Calculated properties

1. MgTi2Au3 in P4/mmm, tetragonal: PBEsol+DMFT Sommerfeld parameter γ 22.482 mJ/(mol K²)
2. L12 VRh3, uniaxially strained by +0.75% along [111]: PBEsol+DMFT Sommerfeld parameter γ 6.508 mJ/(mol K²)
3. NiSi in Pmmn, orthorhombic, shear strain of +3.6% between the [100] and [001] directions: PBEsol+DMFT Sommerfeld parameter γ 1.376 mJ/(mol K²); vs observed: unstrained NiSi (Pnma): Sommerfeld coefficient = 1.73 mJ/(mol K²)
4. FeTi2Ga2 in P4/mbm, tetragonal: PBEsol+DMFT Sommerfeld parameter γ 22.835 mJ/(mol K²)
5. RuB in Immm: PBEsol+DMFT Sommerfeld parameter γ 1.602 mJ/(mol K²)
6. Hf3NbRh12 in Im-3m, cubic: PBEsol+DMFT Sommerfeld parameter γ 28.43 mJ/(mol K²)
7. Co6Pt2Ni in C2/m, monoclinic: PBEsol+DMFT Sommerfeld parameter γ 142.20 mJ/(mol K²)
8. (101)-oriented MoIr3Al2 surface in P4/mmm, tetragonal, 13.8 Å thick: PBEsol+DMFT Sommerfeld parameter γ 6.276 mJ/(mol K²)